DFT results

We ran r2SCAN+rVV10 on the Fm-3m RbBr (100)/Pmc21 ScAlN2 (010) [wurtzite (10-10)] interface and found that its work of separation W_sep is 0.891 J/m², its shortest film–substrate distance is 2.82 Å and its interface dipole is -1.04 eV.
We ran HSEsol on ordered In0.5Al0.5S(100) (space group C2) (15.0 Å thin film) and found that its CBM depth below vacuum is 3.32 eV.
When ordered Sn0.25Si0.125Ge0.625 (space group Cm) ((001) biaxial strain, ε = +3%) is calculated with r²SCAN, the cell length a is 14.13 Å, the b is 4.270 Å, the unit-cell edge length c is 7.095 Å, the mass density is 4.969 g cm⁻³, the ⟨dNN⟩ is 2.515 Å and the shortest bond length from Sn to its first coordination sphere is 2.646 Å.
We ran r²SCAN on MnNiSn (space group F-43m) (remark: metallic, and in good metals electrons carry most of the heat) and found that its bulk modulus divided by modulus of rigidity is 2.30, its speed of sound (longitudinal) is 4.62 km/s, its shear-wave speed cs is 2.43 km/s, its average elastic wave velocity vm is 2.71 km/s, its θ_Debye is 314 K and its minimum phonon thermal conductivity is 0.79 W m⁻¹ K⁻¹.
When K3(CO3)F (space group R-3c) is calculated with r²SCAN, the elastic modulus c11 is 61.1 GPa, the elastic modulus c12 is 22.8 GPa, the elastic modulus c13 is 24.8 GPa, the elastic modulus c33 is 46.8 GPa, the elastic modulus c44 is 14.5 GPa and the elastic modulus c14 is 1.9 GPa.
When La4CoInTe (space group Cmcm) is calculated with r²SCAN, the real part of the dielectric constant at a wavelength of 633 nm is -0.25 and the imaginary part of the dielectric constant at a wavelength of 633 nm is 13.
When ZrNi2Ge2 (space group P4/nmm) is calculated with r²SCAN, the formation enthalpy is -0.57 eV/atom.
We ran r2SCAN+rVV10 shifted to the HSE06 gap on CsHgPuS3 (space group Cmcm) and found that its static index of refraction (electronic only) is 2.29, its optical permittivity ε_opt is 5.22, its real refractive index (589 nm) is 2.49, its optical anisotropy Δn in the long-wavelength limit is 0.224, its optical birefringence at 589 nm is 0.382 and its direct-transition absorption onset at α = 1 × 10⁴ cm⁻¹ is 2.22 eV.
When Ti on Al's site in Ba3AlF9 (space group Pnma) is calculated with DD-RSH-CAM, the (2-/3-) level relative to the valence band maximum is 11.35 eV and the (2-/3-) level's depth below the conduction band minimum is 1.39 eV.
We ran r²SCAN on MnCo2Pb3 (space group Cmmm) (on the lattice of MnCo2Sn3) and found that its ⟨dNN⟩ is 2.624 Å and its mean Pb-site bond distance (CN = 6) is 2.664 Å.
When the 193Ir Mössbauer spectrum of Sc3IrPd2Sn3 (space group P-62m) is calculated with r²SCAN, the chemical isomer shift of Ir relative to iridium metal is 0.19 mm/s.
We ran MACE-MPA-0 (machine-learned potential) on K2PbSeSO8 (space group R3m) and found that its average volume per atom is 15.7 Å³ per atom.
We ran r²SCAN on Ti4RuRh (space group P4/mmm) and found that its DOS within ~0.2 eV of EF is 0.695 states/eV per atom.
When Li3CuCl4 (space group R3m) is calculated with HSE06, the lowest zone-center optical phonon frequency (negative if imaginary) is 37.58 cm-1.
In experiments on Ga2O3 (R-3c), the refractive index is 2.01 (film, 269 nm, at 633 nm, spectroscopic ellipsometry). We ran HSE06+BSE on α-Ga2O3 ((10-10) biaxial strain, ε = +2%) and found that its refractive index at λ = 589 nm from the Bethe–Salpeter equation is 2.064.
We ran r2SCAN+rVV10 on K2Pu2HfTe6 (space group C2/m) and found that its size of the spin moment per plutonium atom with spin-orbit interaction included is 4.78 Bohr magnetons.
When InCrO3(001) (space group Pnma) is calculated with r²SCAN, the specific surface energy is 1.72 J/m².
We ran HSE06 on Ni2CuAl4(11-20) (space group R-3m) (6.1 Å thin film) (remark: doubtful: it includes the strain energy of another functional's geometry) and found that its specific surface energy is 1.56 J/m².
When TaTiRu3Co3 (space group P-4m2) is calculated with SevenNet-0 (machine-learned potential), the average volume per atom is 13.3 Å³ per atom.
When LaNbO4 (space group Cmc21) is calculated with r²SCAN, the minimum niobium–oxygen bond distance d_min is 1.87 Å and the minimum lanthanum–oxygen bond distance d_min is 2.40 Å.
We ran r²SCAN on spinel CuInSnS4 (space group Imma) and found that its n-type DOS effective mass is 0.39 m0, its CB effective density of states at 300 K is 6.1e+18 cm^-3, its splitting between the lowest and second-lowest conduction bands is 0.00 eV, its effective hole mass is 1.2 m0, its density-of-states mass md* for holes is 4.9 m0 and its VB effective density of states at 300 K is 2.7e+20 cm^-3.
We ran r2SCANh on Mg6NiFeO8 (space group I4/mmm) and found that its total magnetic moment per atom is 0.12 μ_B/atom.
When Y2Ni3CuGe4 (space group P-4m2) is calculated with r²SCAN, the mean Bader charge on yttrium atoms is 1.74 e, the mean Bader charge on nickel atoms is -0.55 e, the mean Bader charge on copper atoms is -0.23 e and the mean Bader charge on germanium atoms is -0.40 e.
We ran r²SCAN on Hf2Au3 (space group P4/nmm) and found that its real part of the dielectric constant at a wavelength of 633 nm is 8.1 and its imaginary part of the dielectric constant at a wavelength of 633 nm is 17.